Rb₂MnHgCl₆(112̄0) (space group R3̄), thickness t = 10.9 Å by MACE-MPA-0 (machine-learned potential) (remark: not the ground state) -> surface formation energy 0.06 J m⁻²
4H-SnS₂, Sc_Sn center, 1 in every 8 substituted by rVV10 -> substitutional energy -2.62 eV
Y₂W₂O₉ (space group P1̄) by r2SCAN shifted to the HSE06 gap -> E_onset (direct absorption, α = 1/μm) 4.69 eV, computed onset–gap separation (E_onset − E_gap) 0.21 eV, E_onset (direct absorption, α = 10/μm) 5.14 eV, direct optical absorption coefficient α at λ = 589 nm 0.00 per μm, η_max of an ideal 0.5 μm thick solar cell (direct transitions only) 0.0 %
Ni₂FeAsO₆ (space group R3), for T = 600 K by r2SCAN+U -> cutoff frequency for 50% of the phonon heat transport in 100 nm grains 108 cm⁻¹, cutoff frequency for 90% of the phonon heat transport in 100 nm grains 224 cm⁻¹
Ta₂Co₅ZnB₂ (space group P4/mbm) by DFT-r2SCAN -> C11 348 GPa, C12 121 GPa, C13 209 GPa, C33 320 GPa, C44 166 GPa, C66 135 GPa
GaAl₂N₃ (space group Imm2), at 5 GPa by TASK -> computed direct band gap 4.691 eV [lab value: GaAl2N3 (alloy, P63mc): band gap 4.87 eV (film, optical transmittance and reflectance)]
CuCd₃O₄ (space group P4̄m2), start: HSE06 by spin-polarised G0W0@HSE06 (with r2SCAN+U's spin-orbit coupling added) -> G0W0(HSE06) quasiparticle gap including SOC 1.25 eV, conduction band edge spin splitting (HSE06+G0W0 with SOC) 0.00 eV, onset of unoccupied d states measured from E_C (G0W0+SOC, HSE06 starting point) 2.57 eV
MgMn₅Cr(PO₄)₆ (space group P1) by r2SCAN+U -> computed energy gap 1.02 eV
C8H20Br4N2Pb (space group P21/c) by r2SCAN+rVV10 -> Pugh's ratio B/G 2.48, longitudinal sound velocity 2.83 km s⁻¹, transverse sound velocity 1.45 km s⁻¹, average sound velocity 1.62 km s⁻¹, Θ_D 213 K, theoretical minimum κ_L 0.62 W/(m K)
cubic antiperovskite Ca3GeO (space group Pm-3m), at 3 GPa by PBEsol+D3(BJ) -> cell volume per atom 18.8 Å3/atom [lab value: Ca3GeO (Pm-3m) at ambient pressure: volume 21.14 Å³/atom (diffraction)]
CaPbS2 (space group P4/mmm), (210) surface by r2SCAN+rVV10 -> surface formation energy 0.60 J m⁻²
GdIBr₂ (space group C2/m) by DFT-HSE06 -> computed E_g (direct) 4.36 eV
Ag2PbO2 (space group C2/c), holes by r2SCAN with spin–orbit coupling -> S at carrier concentration 1e+18 cm⁻³ and T = 900 K 752 uV/K, S at carrier concentration 1e+19 cm⁻³ and T = 900 K 555 uV/K, S at carrier concentration 1e+20 cm⁻³ and T = 900 K 358 uV/K, S at carrier concentration 1e+21 cm⁻³ and T = 900 K 167 uV/K
Sc₅TiNi₆ (space group Immm) by DFT-r2SCAN -> shortest Ti–Ni bond length 2.53 Å, shortest Sc–Ni bond length 2.65 Å
N₂O (space group Pnma), at 4 GPa by r2SCAN+D3(BJ) (remark: doubtful) -> CBM effective mass 1.90 m_0
Ba₂CuIn₄Ga₃ (space group P4̄m2) by DFT-r2SCAN -> cell volume per atom 25.6 Å3/atom
RbCrV₂O₇(112̄) (space group P2/c), outermost layer half a layer of O, subsurface half a layer of O and O by r2SCAN+U -> Δz of surface O (positive away from the slab center) 0.01 Å
K2AgF5 (space group P4/mmm) by DFT (LDA) -> cell volume per atom 16.2 Å3/atom
BaAgSb (space group P-6m2) by r2SCAN+rVV10 -> Pugh's ratio B/G 1.66, longitudinal sound velocity 3.59 km s⁻¹, transverse sound velocity 2.07 km s⁻¹, average sound velocity 2.30 km s⁻¹, Θ_D 217 K, theoretical minimum κ_L 0.43 W/(m K)
LaRhCuGaSn (space group P4/nmm) by DFT-r2SCAN -> reflectivity for light of wavelength 450 nm 45 %, reflectivity for light of wavelength 550 nm 54 %, reflectivity for light of wavelength 633 nm 56 %, reflectivity for light of wavelength 650 nm 55 %
c-Si, Sn_Si-Niᵢ complex by DFT-HSE06 -> pair binding energy (> 0 is attractive) for Sn_Si⁰ + Niᵢ⁰ + h⁺ ⇌ (Sn_Si–Niᵢ)⁺ 0.02 eV
HfZr₂N₃ (space group P3̄m1) by the Boltzmann equation for a metal (on r2SCAN's electron-phonon coupling, with PBEsol's spin-orbit correction) -> electron mean free path λ at 300 K (r2SCAN, with any SOC correction) 4.5 nm, phonon contribution to the electrical resistivity at 300 K at the r2SCAN level, with any spin-orbit coupling (SOC) correction included 17.33 uOhm cm, ρ(300 K) for 8 nm × 8 nm wire (r2SCAN, SOC-corrected where applicable) 25.7 uOhm cm, r2SCAN Drude scattering time τ of electrons at 300 K, including any SOC correction 4.3 fs, resistivity anisotropy ρ_max/ρ_min (r2SCAN, with any spin-orbit correction) 1.07, phonon-limited resistivity at 300 K along the most conductive direction (r2SCAN, with any spin-orbit correction) 16.94 uOhm cm
C₁₁H₄O₃S₂ (space group P2₁) by r2SCAN+rVV10 -> electron effective mass along [010] 1.6 m_0, electron effective mass along a direction 11° from [001] 2.6 m_0, CB effective mass m_e* at 11° from the a* direction 4.8 m_0
Rb₂NaAl₆F₂₁ (space group C2), O_F center, 4c site (0.03, 0.65, 0.29), most favorable growth conditions for this defect by r2SCAN with HSE06 band edges (remark: By its imaginary polar vibration the perfect crystal would distort at 0 K, and these numbers are for the undistorted form) -> E_f(q = 0, E_F = E_VBM) 1.75 eV, E_f(q = -1, E_F = E_VBM) 6.08 eV
Bi2Te2O5(TeO3)2 (space group P21/c), O vacancy, site 4e at 0.06 0.65 0.34, in the growth that favours it most by r2SCAN with HSE06 band edges -> ΔH_f (E_F = E_VBM + E_g/2) 1.03 eV
Cr₃Ge/4H-SiC (0001̄) Schottky contact by DFT-r2SCAN -> interfacial energy σ 2.38 J m⁻²
Ca₂NiCu₄Ga₃ (space group P4̄m2) by DFT-r2SCAN -> real part of the dielectric function at 633 nm -14, absorptive part ε_2 of the complex permittivity for 633 nm light 13
glassy Ge₂₄Te₇₆ by r2SCAN+rVV10 (remark: a learned potential made the glass; its conductivities tend to be high) -> Cahill-Watson-Pohl minimum thermal conductivity at T = 300 K 0.22 W/(m K), Cahill–Pohl κ_min(T → ∞) 0.23 W/(m K), longitudinal sound velocity 2.13 km s⁻¹, transverse sound velocity v_t 1.15 km s⁻¹
Li₄SeO₅ (space group C2/c), Cuᵢ center, defect formation energy minimized over growth conditions by r2SCAN with HSE06 band edges (remark: further charges may be stable) -> ΔH_f (E_F = E_VBM + E_g/2) 3.14 eV
Zn2GeAs4 (space group Pnma) by r2SCAN shifted to the HSE06 gap -> computed onset–gap separation (E_onset − E_gap) 0.40 eV, E_onset (direct absorption, α = 10/μm) 2.00 eV, direct optical absorption coefficient α at λ = 589 nm 12 per μm, η_max of an ideal 0.5 μm thick solar cell (direct transitions only) 20.9 %
Pt₂GaSn (space group P2₁/m) by DFT-r2SCAN -> Pt 5d partial density of states at the Fermi level per eV per Pt atom 0.19, Ga 4s partial density of states at the Fermi level per eV per Ga atom 0.056, Ga 4p partial density of states at the Fermi level per eV per Ga atom 0.27, Sn 5s partial density of states at the Fermi level per eV per Sn atom 0.066, Sn 5p partial density of states at the Fermi level per eV per Sn atom 0.35
MgSc₂WTe₆ (space group P1) by r2SCAN+rVV10 -> cell volume per atom 29.3 Å3/atom